I4/mmm Ba2PbO4(001) on Pm-3m BaSnO3(110), fit 3 by r2SCAN+rVV10 -> work of separation W_sep 0.745 J m-2, minimum interfacial distance 2.52 Å, dipole-induced potential shift at the interface -1.42 eV
Hf4 N6 Zr1 (Cmcm, no. 63) by r²SCAN (remark: metallic, and in good metals electrons carry most of the heat) -> bulk modulus divided by modulus of rigidity 1.90, v_l 6.05 km s⁻¹, sound velocity v_T (shear mode) 3.36 km s⁻¹, average acoustic velocity 3.75 km s⁻¹, T_D 488 K, κ_L,min 1.4 W/(m·K)
K2HoScTe4 (P2/m) by r2SCAN+rVV10 -> energy offset between the first and second valence bands 0.00 eV
Cr1 P1 Ti1 (Pnma, no. 62) by r²SCAN -> volume per atom 13 Å³/atom [observed: Cr1 P1 Ti1 (P-62m): volume 12.96 Å³/atom (diffraction)]
B1 Mg3 N3 (P4/mmm, no. 123), (001) biaxial strain, ε = +1% by TASK -> calculated smallest valence-to-conduction band gap at the same k-point 1.675 eV
Cu3 Se4 W1 (P-43m, no. 215) by r²SCAN -> quadrupole asymmetry parameter for selenium 0.00
Br6 Co1 Zr7 (R-3, no. 148) by r²SCAN -> maximum local magnetic moment 1.47 μ_B, magnetisation μ_0M 0.00 T, energy gain of the FM state over the most stable alternative spin configuration -28 meV per magnetic atom
ZnInGeAs3 (Cm), at 600 K by r2SCAN+rVV10 -> 50% thermal conductivity accumulation frequency at 100 nm grain size 54 cm^-1, 90% thermal conductivity accumulation frequency at 100 nm grain size 125 cm^-1
Ba2Pt4Zn5 (Fmmm) by r²SCAN -> spectral width of the hyperbolic regime 0.00 eV, avg. Im ε_inter for λ from 800 to 2500 nm 39
VWMo4 (Cmmm) by r²SCAN -> 400–700 nm absorption cross section per volume of a sphere in water in the small-particle limit 9.8 μm²/μm³, 700–1350 nm absorption cross section per volume of a sphere in water in the small-particle limit 4.0 μm²/μm³
DyH2(110) [Fm-3m]/Gd2O3(110) [Ia-3] stack by r2SCAN+rVV10 (remark: this method failed a lab check: work of separation) -> work of separation W_sep 2.47 J m-2
B1 S3 Tl1 (P2_1/c, no. 14) by r²SCAN -> formation energy per atom -0.5 eV atom⁻¹
As4 La3 Rh7 (C2/m, no. 12) by r²SCAN -> partial DOS of La 5d states at E_F per eV and La atom 0.40, partial DOS of La 4f states at E_F per eV and La atom 0.080, partial DOS of Rh 4d states at E_F per eV and Rh atom 0.73, partial DOS of As 4s states at E_F per eV and As atom 0.018, partial DOS of As 4p states at E_F per eV and As atom 0.42
Ba5 In4 Mg4 (C2/m, no. 12) by PET-OMAD-S (machine-learned potential) -> bulk modulus 23 GPa
S2 Se2 Si1 Sr2 (P2_1/m, no. 11), CB electrons by HSE06 + spin-orbit coupling -> (S²σ/τ)_max at room temperature subject to abs(S) ≥ 100 μV/K 5.2 ×10¹⁰ W/(m K² s), (S²σ/τ)_max at T = 600 K subject to abs(S) ≥ 100 μV/K 18 ×10¹⁰ W/(m K² s)
In1 S2 Zr1 (P-3m1, no. 164) by r²SCAN -> imaginary part of the dielectric constant due to interband transitions at 3 eV 9.3, imaginary part of the dielectric constant due to interband transitions at 5 eV 7.9
Co1 Cu1 Ge1 Ni1 (F-43m, no. 216) by r²SCAN -> CIE 1976 lightness 78, CIELAB a* -3, CIELAB yellow-blue coordinate b* 12, CIELAB chroma C* 12
Cd3 Cs1 Na1 O4 (Cm, no. 8) by r²SCAN -> E_hull 7 meV per atom, atomisation energy per atom 3.10 eV atom⁻¹, crystal density 5.88 g/cc
Hg2ZnSSe2 (P3m1) by PET-MAD-S 1.6 (machine-learned potential) -> bulk modulus 53 GPa
Y3SnSe2 (C2/c) by r2SCAN+rVV10 -> nearest-neighbour Y–Se distance 2.93 Å, nearest-neighbour Y–Sn distance 2.97 Å
K1 La1 Si1 Te4 (P2_1, no. 4) by r2SCAN+rVV10 -> Te 5s PDOS per atom integrated over occupied states 1.8, Te 5s-band center vs. VBM (occupied states) -10.36 eV, Te 5p PDOS per atom integrated over occupied states 4.5, Te 5p-band center vs. VBM (occupied states) -1.80 eV
Au2 Hf1 Pt1 (P4/mmm, no. 123) by vdW-DF2 (remark: doubtful: it relaxed to a cell whose proportions differ from the given one's by over 8%) -> second-order elastic constant C44 9.98 GPa
SrCu3In3 (Pmmn) by r²SCAN -> calculated bandgap energy 0.0 eV
Ru6 Si1 Zn1 (P4/mmm, no. 123), cell parameters taken from Fe6ZnSi by LDA (remark: doubtful: it relaxed to a cell whose proportions differ from the given one's by over 8%) -> DOS within ~0.2 eV of E_F 0.883 states/eV per atom
Ni7 Pr2 (R-3m, no. 166) by r²SCAN (remark: 4f moments left out) -> logarithmic volume derivative of the magnetic moment 2.28, B 136 GPa
Ta6Nb (R-3) by MACE-MPA-0 (machine-learned potential) -> formation energy per atom 0.0 eV atom⁻¹
a-HfO2-Ta2O5-Y2O3-SiO2 (11.2 mol% Ta2O5, 7.1 mol% Y2O3 and 7.1 mol% SiO2, balance HfO2) by r2SCAN+rVV10 (remark: a learned potential made the glass) -> mass per unit volume 8.307 g/cc, elastic modulus 122.426 GPa, mean cation coordination number 6.159, average bond length 2.089 Å, formation energy -3.558 eV atom⁻¹
In1 S1 Se1 (C2/m, no. 12) by LDA -> lowest zone-center optical phonon frequency (negative if imaginary) 53.65 cm^-1
Co3 Ti2 V1 (P-3m1, no. 164) by r2SCAN + spin-orbit coupling -> magnetocrystalline anisotropy constant -0.13 MJ/m³, magnetocrystalline energy -0.015 meV per magnetic atom, total spin magnetisation (μ₀M_spin) 0.61 T
Mg3RuRh2Ga3 (P-62m) by r²SCAN -> mean Mg Bader volume 5.6 Å^3, mean Ru Bader volume 21.5 Å^3, mean Rh Bader volume 25.4 Å^3, mean Ga Bader volume 16.8 Å^3
Ba5 Mo2 N7 (P-1, no. 2) by r²SCAN -> m_h* (3° from b) 6.0 m_e, hole effective mass at 13° from the c* axis 20 m_e
zinc-blende BP (F-43m, no. 216) by revPBE+D3 -> bulk modulus 175 GPa [observed: bulk modulus 179 GPa (cubic zinc-blende, single crystal, 300 K, single-crystal synchrotron XRD in diamond anvil cell)]